compound & symmetry & method & result & experiment \\
\hline
B1 titanium carbide & - & PBE & isotropic shear modulus 180 GPa; isotropic Young's modulus 435 GPa; isotropic Poisson's ratio 0.212; elastic constant C11 512 GPa; elastic constant C12 121 GPa; elastic constant C13 121 GPa & shear modulus 186 GPa (single crystal, 298 K), Young's modulus 462 GPa (5% porosity), Poisson's ratio 0.182 (rock salt), C11 512 GPa (single crystal), C12 113 GPa (cubic, single crystal, 298 K) \\
CeCoIn₅ & P4/mmm & RPBE & isotropic shear modulus 35.9 GPa; isotropic Young's modulus 89.3 GPa; isotropic Poisson's ratio 0.243; elastic constant C11 107 GPa; elastic constant C12 30.8 GPa; elastic constant C13 34.5 GPa & - \\
Bi₁₂TiO₂₀ & I23 & revPBE & isotropic shear modulus 16.7 GPa; isotropic Young's modulus 43.9 GPa; isotropic Poisson's ratio 0.314; elastic constant C11 83.3 GPa; elastic constant C12 17.2 GPa; elastic constant C13 17.2 GPa & C11 125 GPa (295 K), C12 28 GPa (295 K) \\
B1 potassium fluoride & - & vdW-DF-cx & isotropic shear modulus 17.3 GPa; isotropic Young's modulus 43.5 GPa; isotropic Poisson's ratio 0.257; elastic constant C11 66.4 GPa; elastic constant C12 11.5 GPa; elastic constant C13 11.5 GPa & shear modulus 16 GPa, Young's modulus 42.58 GPa (NaCl structure, polycrystal, 298 K, Voigt-Reuss-Hill average of single-crystal constants, from single-crystal elastic constants), Poisson's ratio 0.28, C11 65.6 GPa (NaCl type, single crystal, 298 K), C12 14.6 GPa (NaCl structure, single crystal, 298 K, adiabatic, ultrasonic) \\
A15 trichromium silicide & - & B3LYP & isotropic shear modulus 59.7 GPa; isotropic Young's modulus 145 GPa; isotropic Poisson's ratio 0.219 & shear modulus 137 GPa, Young's modulus 351 GPa, Poisson's ratio 0.286 \\
spodumene (LiAlSi₂O₆) & - & revPBE & isotropic shear modulus 70.2 GPa; isotropic Young's modulus 176 GPa; isotropic Poisson's ratio 0.255; elastic constant C11 190 GPa; elastic constant C12 71.0 GPa; elastic constant C13 90.2 GPa & shear modulus 72 GPa (spodumene, single crystal, 298 K, isotropic average), Poisson's ratio 0.26 (spodumene, isotropic Voigt-Reuss-Hill average from single-crystal elastic constants); LiAlSi2O6 (keatite type, P41212): Young's modulus 118 GPa (ceramic) \\
Pb₅Ge₃O₁₁ (lead germanate) & P3 & BEEF-vdW & isotropic shear modulus 19.4 GPa; isotropic Young's modulus 48.1 GPa; isotropic Poisson's ratio 0.239; elastic constant C11 60.3 GPa; elastic constant C12 22.8 GPa; elastic constant C13 11.4 GPa & shear modulus 23.91 GPa (trigonal, single crystal, 298 K, Hill average of single-crystal constants, adiabatic, resonance), Poisson's ratio 0.249 (trigonal, single crystal, 298 K, Hill average of single-crystal constants, adiabatic, ultrasonic pulse), C11 68 GPa (298 K, ultrasonic), C12 25.2 GPa (298 K, ultrasonic pulse superposition), C13 18.9 GPa (298 K, ultrasonic) \\
CsCl-type iron monoaluminide & - & PBE+D3 & isotropic shear modulus 109 GPa; isotropic Young's modulus 274 GPa; isotropic Poisson's ratio 0.260; elastic constant C11 277 GPa; elastic constant C12 147 GPa; elastic constant C13 147 GPa & Young's modulus 260 GPa \\